Computed values

formula & symmetry & system & method & remark & result & experiment \\
\hline
selenium (Se) & #20 & - & r2SCAN + SOC & - & undoped carriers of each sign (900 K) 5e+16 per cm³ & - \\
Li2CoO3 & #12 & - & r2SCAN+U & - & energy above hull 0.0 meV/atom; density 4.20 g/cm³ & - \\
Gd2O3 & Ia-3 & - & r²SCAN & - & volume 15.8 Å³ per atom & volume = 15.80 Å³/atom (293 K, diffraction) \\
HfCoPdSn & #216 & - & r2SCAN+rVV10 & - & bulk modulus 160 GPa & - \\
Mg2Si(111) [Fm-3m] covered by NdGa2(10-11) [P6/mmm] & - & - & r2SCAN+rVV10 & this method failed a lab check: work of separation & work of separation 1.29 J/m² & - \\
Zn7Ni & #225 & - & PBEsol & - & density 8.179 g/cm³; mean distance to the nearest neighbour 2.646 Å; lattice constant a 7.485 Å; mean distance from the Zn site to its 12 nearest neighbours 2.646 Å & - \\
post-perovskite magnesium metagermanate & - & Pb-on-Ge substitution, 1 in every 6 substituted & vdW-DF3-opt2 & - & substitution energy 3.49 eV & - \\
In2Ga2AsP3 & #5 & - & HSE06 & - & energy of mixing from InGaP2 and InGaAs2 in the I-42d structure 3.657 meV/atom & - \\